First-principles data

Calculations on ZnCdLi$_{2}$Sb$_{2}$ (space group P$\bar{4}$m2) with r2SCAN+rVV10 yield a formation energy of -0.4 eV/atom.

Calculations on Mn$_{2}$Li$_{4}$P$_{3}$ (space group Imm2) (double counting: fixed, kelvin: 600) with PBEsol+DMFT at 600 K with a fixed double counting, paramagnetic yield a paramagnet's gap by DMFT of 0.0 eV, a paramagnet's largest lasting local moment along one axis by DMFT of 3.7 μB and a largest instantaneous local moment along one axis by DMFT of 3.88 μB.

With r²SCAN, we obtain for half-Heusler ScPdBi (space group F-43m) a calculated least direct gap of 0.55 eV.

Calculations on CaMnZnSb2 (space group P-3m1) with r2SCAN with spin-orbit coupling in second variation yield an orbital moment of the most magnetic atom in r2SCAN of 0.024 μB.

With DFT-LDA, we obtain for Li (space group Im-3m) (-1.6% biaxial strain in the (001) plane) a resistivity times mean free path, ρλ (in the basal plane) of 8.968 10⁻¹⁶ Ω m², a resistivity times mean free path, ρλ (along c) of 9.055 10⁻¹⁶ Ω m², an energy relative to the unstrained cell of -0.248 meV/atom and a mean in-plane stress, positive in tension of 0.081 GPa.

Calculations on hexagonal Er₃CuSiS₇ (space group No. 173) with r2SCAN+rVV10 (remark: without LO-TO splitting) yield a highest zone-center phonon of 566 cm-1.

With r²SCAN, we obtain for CaZnAs4 (space group I41/a) a magnetic moment of 0.0 μB/atom.

Calculations on Pd2Ga3 (space group P-3m1) with phonons alone in r2SCAN, at 300 K yield a mean free path of electrons at 300 K in r2SCAN of 9.0 nm.

Calculations on Tl$_{3}$MnZr$_{5}$ (space group P6$_{3}$/mcm) (transition: Néel) with PBE force theorem yield a Curie-Weiss temperature by the force theorem of -332 K and a magnon bandwidth by the force theorem of 27 meV.

With r²SCAN, we obtain for orthorhombic CaTiO3 (space group Pnma) a density of 4.05 g/cm³, an energy above competing phases of -32 meV/atom and a cohesive energy of 6.51 eV/atom. Experiment gives CaTiO3 (Pnma) a density of 4.1 g/cm³ (293 K).

With r2SCAN+rVV10, we obtain for CuNaRb$_{2}$Cl$_{6}$ (space group Fm$\bar{3}$m) a magnetic moment of 0.0 μB/atom.

With GGA-PBE, we obtain for Cu$_{3}$LiO$_{3}$ (space group P4/mmm) a magnetic moment of 0.0 μB/atom.

Calculations on KBBF (Be$_{2}$KBO$_{3}$F$_{2}$) with GGA-PBE yield a lowest optical phonon at the zone centre (negative if imaginary) of 79.74 cm⁻¹, a mean electronic relative permittivity of 2.159, a long-wavelength refractive index (mean over directions) of 1.470 and a birefringence (extraordinary less ordinary index) of -0.091. When it is measured, the refractive index is 1.41 (at 400 nm, along c) and the size of the birefringence is 0.088 (at 400 nm, optically negative).

Calculations on ZrAl2 (space group P6/mmm) with GGA-PBE yield a formation energy of -0.4 eV/atom. Experiment gives ZrAl2 (C14 Laves, MgZn2 type (hP12), P63/mmc) a formation enthalpy of -168.9 kJ/mol (298 K, solution calorimetry in liquid Al).

Calculations on AuScGe (space group P6$_{3}$mc) (+1% biaxial strain in (0001), no Poisson relaxation) with GGA-PBEsol yield an energy relative to the unstrained cell of 3.545 meV/atom and a mean in-plane stress, positive in tension of 3.043 GPa.

Calculations on Ba2AuP (space group Fm-3m) with r²SCAN yield a volume of 31 Å³/atom.